DFT results

We ran r2SCAN+U on YFe(BO3)2 [#155] and found that its net magnetic moment μ is 0.00 Bohr magnetons per atom.
We ran PBE on LaPdAsO [#129] and found that its net magnetic moment μ is 0.00 Bohr magnetons per atom.
We ran r²SCAN on Zr4Rh5Sn4 [#215] and found that its net magnetic moment μ is 0.07 Bohr magnetons per atom.
When Li5V3O8 [R-3m] (double counting: following, kelvin: 600) is calculated with PBEsol+DMFT at 600 K, the percentage of magnetic-ion-derived states at the poorer edge of the DMFT gap E_g, reported as 0 if E_g is zero or set by a wide band is 0.0 %.
When TlCuMnS2 [Cccm] (double counting: following, kelvin: 600) is calculated with PBEsol+DMFT at 600 K, the percentage of magnetic-ion-derived states at the poorer edge of the DMFT gap E_g, reported as 0 if E_g is zero or set by a wide band is 4 %.
We ran r²SCAN on Li3Ni4MnO8 [#2] and found that its E_f is -1.66 eV/atom.
When Y2Ni11Al6 [#166] is calculated with r²SCAN, the net magnetic moment μ is 0.00 Bohr magnetons per atom.
When aluminium tantalate [#13] is calculated with r²SCAN, the average volume per atom is 10.0 Å3/atom. Experimentally, AlTaO4 (C2/m) has a volume of 11.73 Å³/atom (diffraction).